DFT results

Formula, Symmetry, System, expt., Functional, Remark, Result
Li3MnFe4O8, "P1, no. 1", -, -, r2SCAN meta-GGA, -, max. atomic moment 3.62 μB; magnetisation μ0M 0.26 T; magnetic energy difference ΔE = E_other − EFM (lowest-energy other order) -288 meV per magnetic atom
HfTaC, "P3m1, no. 156", -, -, PET-MAD-S 1.6 (machine-learned potential), doubtful: the cell is unstable against strain in DFT, G_Hill 107.3 GPa; aggregate Young's modulus Y (VRH) 271.2 GPa; C11 372.4 GPa; C12 89.92 GPa; C13 97.83 GPa; C33 405.1 GPa
wurtzite BeSe, P63mc, -3% biaxial strain in the (0001) plane, -, MACE-MPA-0 (machine-learned potential), -, cell volume per atom 17.1 Å³ per atom
CuFeO(AsO4), "C2/c, no. 15", transition: Néel, -, r2SCAN linear response, -, θCW (linear response) -309 K; magnon velocity from linear response 23.8 km s⁻¹
Zr2NbI6, P-1, -, -, r2SCAN+D4, -, mass per unit volume 5.56 g cm⁻³; energy above the lowest-energy combination of other phases 146 meV/atom
Hf4Ni4Sn3Ge, P-43m, -, -, DFT (PBEsol), -, aggregate compressional wave velocity VP 4.911 km s⁻¹; polycrystalline shear wave velocity 2.828 km s⁻¹; Debye temperature from elastic constants 358.2 K
TiRuGe, "P-62m, no. 189", -, -, r2SCAN meta-GGA, -, magnetic moment 0.00 Bohr magnetons per atom
AcHCl2, "P63/mmc, no. 194", -, -, optB86b-vdW, -, area-normalized exfoliation energy 15.2 meV/Å^2
Na2CuNiO4, "P-1, no. 2", -, -, r2SCAN+U, -, cell volume per atom 9.9 Å³ per atom
kotulskite (PdTe), P63/mmc, at 3 GPa, "PdTe (NiAs-type hexagonal, P63/mmc) at ambient pressure: resistivity 61.7 μΩ cm (single crystal, 300 K, four-probe resistivity)", DFT (PBEsol), -, min. optical phonon freq. at Γ (imag. as negative) 84.03 cm^-1; ρph(300 K) in the ab plane 24.07 μΩ·cm; phonon-limited resistivity along the c axis at 300 K 15.76 μΩ·cm; electronic mean free path at T = 300 K 5.847 nm
YAg, Cmcm, -, -, r2SCAN+rVV10, -, plasma frequency along the direction where it is highest 3.71 eV; plasma frequency ratio (largest/intermediate) 1.0
NaMgAs, P4/nmm, +2% biaxial strain in the (001) plane, -, DFT (PBEsol), -, "min. optical phonon freq. at Γ (imag. as negative) 72.23 cm^-1; lattice thermal conductivity at 300 K, averaged over x, y and z 1.753 W/(m·K); κ_lat ⊥ c at 300 K 2.031 W/(m·K); lattice thermal conductivity parallel to c (300 K) 1.198 W/(m·K); isotopically pure lattice thermal conductivity κ_pure at 300 K, averaged over x, y and z 1.780 W/(m·K)"